According to r2SCAN, ordered Hf$_{0.5}$Zr$_{0.5}$O$_2$ (I4$_1$md, No. 109) has an incompressibility of 220 GPa.

At the SevenNet-0+D3(BJ) (machine-learned potential) level, AlHgAsSe (R3m, No. 160) shows an incompressibility of 58 GPa.

At the PBEsol level, GeSiN$_2$O (Cc, No. 9) shows an incompressibility of 96 GPa.

At the r2SCAN level, B$_2$AsP (I-42d, No. 122) shows an incompressibility of 155 GPa.

According to r2SCAN, ordered YGe$_{0.5}$Si$_{0.5}$ (Amm2, No. 38) has an incompressibility of 89 GPa.

According to r2SCAN, Co8Ir (I4/mmm) has an incompressibility of 213 GPa.

According to r2SCAN, NiMn$_2$Ge (P4/mmm, No. 123) has an incompressibility of 115 GPa.

At the r2SCAN+rVV10 level, Nb$_8$PtS$_{20}$ (C2/m, No. 12) shows an incompressibility of 42 GPa.

When SnSe (Pnma) is measured, the bulk modulus is 39.8 GPa (GeS-type orthorhombic (Phase I), powder, 300 K, EOS fit to synchrotron XRD P-V data). According to optB88-vdW, Reuss's bound, as under hydrostatic pressure, orthorhombic SnSe (Pnma, No. 62) has an incompressibility of 27 GPa.

In experiments on Ni2SiO4 (Pnma), the bulk modulus is 165 GPa (olivine, 300 K, Brillouin spectroscopy). At the r2SCAN+U+rVV10 level, Ni$_2$SiO$_4$ (Pnma, No. 62) shows an incompressibility of 167 GPa.

According to PBEsol, Na$_3$K$_3$O$_2$S (Cm, No. 8) has an incompressibility of 21 GPa.

At the r2SCAN+rVV10 level, MnMg$_4$Te$_4$S (I-4, No. 82) shows an incompressibility of 43 GPa.